Calculated properties

Q: What does r²SCAN give for CaLaCu in Cmcm (at the lattice parameters of CaLaNi)?
A: The lowest zone-center optical phonon frequency (negative if imaginary) is 40.11 cm-1.

Q: What does r²SCAN+rVV10 give for h-BN in P63/mmc?
A: The lowest zone-center optical phonon frequency (negative if imaginary) is 53.65 cm-1 and the c-axis κ_lat at 300 K is 7.341 W/m-K.
In the lab, BN (P63/mmc) shows a thermal conductivity of 3.3 W/(m K) (along c, 295 K, thermoreflectance).

Task: estimate the GGA-PBEsol result for AuIn3As2Te2 in P-4m2 (strained +6.75% in shear between [110] and [001]).
Answer: lowest zone-center optical phonon frequency (negative if imaginary) 19.06 cm-1

Task: estimate the GGA-PBEsol result for ordered CsFe2Se1.5S0.5 in Amm2.
Answer: lowest zone-center optical phonon frequency (negative if imaginary) 64.91 cm-1

Q: What does r²SCAN give for NiSi in P2_13 (at the lattice parameters of NiGe)?
A: The lowest zone-center optical phonon frequency (negative if imaginary) is 75.65 cm-1.

Task: estimate the GGA-PBEsol result for CaPd3ZnAl in P2/m.
Answer: lowest zone-center optical phonon frequency (negative if imaginary) 75.72 cm-1

Q: What does Stillinger-Weber (force field) give for ordered Cd0.8Hg0.2Se0.2Te0.8 in I-4 (ε_[110] = -1.2%, uniaxial)?
A: The lowest zone-center optical phonon frequency (negative if imaginary) is 66.02 cm-1.

Q: What does r²SCAN give for HfV3Si2C6 in P3m1?
A: The lowest zone-center optical phonon frequency (negative if imaginary) is 48.01 cm-1.

Q: What does r²SCAN give for Fr2PdH6 in Fm-3m (pressure: 1 GPa)?
A: The lowest zone-center optical phonon frequency (negative if imaginary) is 48.82 cm-1, the average high-frequency dielectric constant is 2.877, the long-wavelength index of refraction (isotropic average) is 1.696 and the optical anisotropy Δn (ne − no) is 0.000.

Q: What does GGA-PBEsol give for BaCuGaSn2 in I4mm?
A: The lowest zone-center optical phonon frequency (negative if imaginary) is 75.93 cm-1, the basal-plane resistivity due to electron-phonon scattering at 300 K is 12.57 μΩ·cm, the ρc (phonon-limited, 300 K) is 29.67 μΩ·cm, the total EPC strength λ is 0.348 and the electron MFP at 300 K is 10.97 nm.

Task: estimate the r²SCAN+D3(BJ) result for W2MoS6 in Cm.
Answer: lowest zone-center optical phonon frequency (negative if imaginary) 112.3 cm-1

Q: What does GGA-PBEsol give for CdSc2ZrO in P4/mmm (at the lattice parameters of MgSc2ZrO)?
A: The lowest zone-center optical phonon frequency (negative if imaginary) is 124.1 cm-1, the basal-plane resistivity due to electron-phonon scattering at 300 K is 28.17 μΩ·cm, the ρc (phonon-limited, 300 K) is 22.88 μΩ·cm, the total EPC strength λ is 0.272 and the electron MFP at 300 K is 6.828 nm.

Q: What does HSE give for YV2Ga2 in I4/mmm (at 5 GPa)?
A: The lowest zone-center optical phonon frequency (negative if imaginary) is 148.6 cm-1.

Task: estimate the r²SCAN result for ordered Mg0.75Hg0.25O in Imm2.
Answer: lowest zone-center optical phonon frequency (negative if imaginary) 51.38 cm-1

Task: estimate the r²SCAN result for IrPdO4 in Cmmm.
Answer: lowest zone-center optical phonon frequency (negative if imaginary) -68.59 cm-1

Q: What does r²SCAN give for ordered Sc3Al0.5Ga0.5N in Fm-3m?
A: The lowest zone-center optical phonon frequency (negative if imaginary) is 106.8 cm-1.

Task: estimate the BEEF-vdW result for AgSc2In in P4/mmm.
Answer: lowest zone-center optical phonon frequency (negative if imaginary) 35.22 cm-1

Task: estimate the r²SCAN result for InMnGaF6 in P312 (-1.5% isotropic strain within the (0001) plane).
Answer: lowest zone-center optical phonon frequency (negative if imaginary) 50.63 cm-1

Q: What does GGA-PBEsol give for BeMgZn2S4 in P-42m (-1.5% (100) biaxial strain, out-of-plane dimension fixed)?
A: The lowest zone-center optical phonon frequency (negative if imaginary) is 87.35 cm-1, the average high-frequency dielectric constant is 5.448 and the long-wavelength index of refraction (isotropic average) is 2.334.

Q: What does GGA-PBEsol give for SnCdZn6Se8 in P-42m?
A: The lowest zone-center optical phonon frequency (negative if imaginary) is 15.83 cm-1.

Q: What does PET-OMat-S (machine-learned potential) give for Hf2Ge in I4/mcm?
A: The lowest zone-center optical phonon frequency (negative if imaginary) is 91.40 cm-1.

Task: estimate the MACE-MPA-0 (machine-learned potential) result for ordered Zr0.5Ti0.5NiCuIn in P-4m2.
Answer: lowest zone-center optical phonon frequency (negative if imaginary) 18.04 cm-1

Task: estimate the GGA-PBEsol result for K2ZrRuO6 in Fm-3m.
Answer: lowest zone-center optical phonon frequency (negative if imaginary) 151.6 cm-1, total EPC strength λ 0.133 and electron MFP at 300 K 13.02 nm

Q: What does GGA-PBEsol give for ordered Cd0.2Mg0.8S0.8Se0.2 in I-4m2?
A: The lowest zone-center optical phonon frequency (negative if imaginary) is 50.34 cm-1, the average high-frequency dielectric constant is 4.624, the long-wavelength index of refraction (isotropic average) is 2.150 and the optical anisotropy Δn (ne − no) is -0.011.

Q: What does PET-OMat-S+D3(BJ) (machine-learned potential) give for HfSe2I2 in C2/m?
A: The lowest zone-center optical phonon frequency (negative if imaginary) is 47.41 cm-1.

Q: What does PET-OMAD-S (machine-learned potential) give for InZn2Sn in Fm-3m?
A: The lowest zone-center optical phonon frequency (negative if imaginary) is 60.29 cm-1.

Task: estimate the HSE result for BaAg2Sn3 in P6/mmm.
Answer: lowest zone-center optical phonon frequency (negative if imaginary) 46.44 cm-1

Task: estimate the GAM result for CoPt3 in Pm-3m (+3.6% shear strain between [110] and [001]).
Answer: lowest zone-center optical phonon frequency (negative if imaginary) 119.3 cm-1

Task: estimate the GGA-PBEsol result for La5AgS8 in F-43m.
Answer: lowest zone-center optical phonon frequency (negative if imaginary) 32.63 cm-1

Q: What does HSE give for Ta2RhCu in P4/mmm?
A: The lowest zone-center optical phonon frequency (negative if imaginary) is 98.71 cm-1.

Task: estimate the PBEsol+SOC result for Nb2Ga in I4/mmm.
Answer: lowest zone-center optical phonon frequency (negative if imaginary) 183.1 cm-1

Q: What does GGA-PBEsol give for CuIn2SnBi in P3m1?
A: The lowest zone-center optical phonon frequency (negative if imaginary) is 51.93 cm-1.